DFT results

| compound | space group | case | theory | remark | result | experiment |
|---|---|---|---|---|---|---|
| CuTaW2 | P4mm | - | r2SCAN | - | lowest optical phonon at the zone centre (negative if imaginary) 116.5 cm⁻¹ | - |
| SnGeSi4 | P3m1 | +0.75% uniaxial strain along [1-100] | LDA | - | lowest optical phonon at the zone centre (negative if imaginary) 62.00 cm⁻¹ | - |
| trigonal Bi7AsTe4 | P3m1 | - | GFN1-xTB (tight binding) | - | lowest optical phonon at the zone centre (negative if imaginary) 29.32 cm⁻¹ | - |
| K2HF | P4/mmm | +1% biaxial strain in the (110) plane | PBEsol | - | lowest optical phonon at the zone centre (negative if imaginary) 90.50 cm⁻¹; mean electronic relative permittivity 2.393; long-wavelength refractive index (mean over directions) 1.547 | - |
| fluorite-type LaH2 | - | biaxial ε_∥ = +1%, (001) plane | r2SCAN | - | lowest optical phonon at the zone centre (negative if imaginary) 796.4 cm⁻¹; resistivity from phonons at 300 K (in the basal plane) 22.77 μΩ cm; resistivity from phonons at 300 K (along c) 21.45 μΩ cm; electron-phonon coupling constant λ 0.263; electrons' mean free path at 300 K 7.927 nm | unstrained LaH2 (Fm-3m): resistivity 30 μΩ cm (295 K) |
| tetragonal RhO2 | P42/mnm | - | PBE | - | lowest optical phonon at the zone centre (negative if imaginary) 132.0 cm⁻¹ | - |
| TiCrC2 | R-3m | - | PET-OMat-S (machine-learned potential) | - | lowest optical phonon at the zone centre (negative if imaginary) 139.5 cm⁻¹ | - |
| antifluorite Na2Se | Fm-3m | biaxial ε_∥ = -0.5%, (111) plane | PBEsol | - | lowest optical phonon at the zone centre (negative if imaginary) 158.5 cm⁻¹; mean lattice thermal conductivity at 300 K 4.430 W/(m K); lattice thermal conductivity across the c axis at 300 K 4.449 W/(m K); lattice thermal conductivity along the c axis at 300 K 4.392 W/(m K); mean lattice thermal conductivity at 300 K with a single isotope of each element 4.479 W/(m K) | - |
| tetragonal BeZnS2 | P-4m2 | -1.2% axial strain in the [100] direction | PBEsol | - | lowest optical phonon at the zone centre (negative if imaginary) 142.1 cm⁻¹; mean lattice thermal conductivity at 300 K 30.55 W/(m K); lattice thermal conductivity across the c axis at 300 K 33.96 W/(m K); lattice thermal conductivity along the c axis at 300 K 23.74 W/(m K); mean lattice thermal conductivity at 300 K with a single isotope of each element 34.08 W/(m K) | - |
| chalcopyrite CuInTe2 | - | P = 6 GPa | PBEsol | - | lowest optical phonon at the zone centre (negative if imaginary) 31.28 cm⁻¹ | - |
| cubic Mg2Si | - | - | PBEsol | - | lowest optical phonon at the zone centre (negative if imaginary) 260.8 cm⁻¹; mean lattice thermal conductivity at 300 K 10.43 W/(m K); mean lattice thermal conductivity at 300 K with a single isotope of each element 11.04 W/(m K) | thermal conductivity 7.78 W/(m K) (300 K) |
| orthorhombic ordered Zr0.75Hf0.25N | Cmmm | - | r2SCAN | - | lowest optical phonon at the zone centre (negative if imaginary) 130.3 cm⁻¹ | - |
| monoclinic ordered Mg0.25Zn0.75O | Cm | - | PBEsol | - | lowest optical phonon at the zone centre (negative if imaginary) 97.80 cm⁻¹ | - |
| hexagonal close-packed Na | - | - | LDA | - | lowest optical phonon at the zone centre (negative if imaginary) 55.22 cm⁻¹ | - |
| trigonal PdTe2 | P-3m1 | biaxial ε_∥ = -2.4%, (0001) plane | PET-MAD-S 1.6 (machine-learned potential) | - | lowest optical phonon at the zone centre (negative if imaginary) 86.57 cm⁻¹ | - |
| tetragonal ordered Sc0.5In0.5N | P4/mmm | P = 3 GPa | PBEsol | - | lowest optical phonon at the zone centre (negative if imaginary) 152.9 cm⁻¹; mean lattice thermal conductivity at 300 K 19.25 W/(m K); lattice thermal conductivity across the c axis at 300 K 20.34 W/(m K); lattice thermal conductivity along the c axis at 300 K 17.08 W/(m K); mean lattice thermal conductivity at 300 K with a single isotope of each element 19.27 W/(m K) | - |
| tetragonal TaSiC2 | P-4m2 | - | PET-OMAD-S (machine-learned potential) | - | lowest optical phonon at the zone centre (negative if imaginary) 214.0 cm⁻¹ | - |
| trigonal Te | P3121 | +3% axial strain in the [1-100] direction | PBE+D3(BJ) | - | lowest optical phonon at the zone centre (negative if imaginary) 79.33 cm⁻¹ | - |
| hcp Re | - | biaxial ε_∥ = +2.4%, (0001) plane | PET-OMAD-S (machine-learned potential) | - | lowest optical phonon at the zone centre (negative if imaginary) 111.5 cm⁻¹ | - |
| half-Heusler MgCuSb | F-43m | - | LDA | - | lowest optical phonon at the zone centre (negative if imaginary) 171.8 cm⁻¹ | - |
| NiAs-type SnCu | P63/mmc | - | SevenNet-l3i5 (machine-learned potential) | - | lowest optical phonon at the zone centre (negative if imaginary) 93.24 cm⁻¹ | - |
| Co3O4 | Fd-3m | +4.5% biaxial strain in the (001) plane, other dimensions held | PBE | doubtful | lowest optical phonon at the zone centre (negative if imaginary) 139.3 cm⁻¹ | - |
| rhombohedral Al4C3 | R-3m | biaxial ε_∥ = -0.8%, (0001) plane | PET-OMat-S (machine-learned potential) | - | lowest optical phonon at the zone centre (negative if imaginary) 160.4 cm⁻¹; mean lattice thermal conductivity at 300 K 25.17 W/(m K); lattice thermal conductivity across the c axis at 300 K 27.22 W/(m K); lattice thermal conductivity along the c axis at 300 K 21.06 W/(m K); mean lattice thermal conductivity at 300 K with a single isotope of each element 25.23 W/(m K) | - |
| tetragonal ScYN2 | P4/nmm | - | PBEsol | - | lowest optical phonon at the zone centre (negative if imaginary) 135.1 cm⁻¹ | - |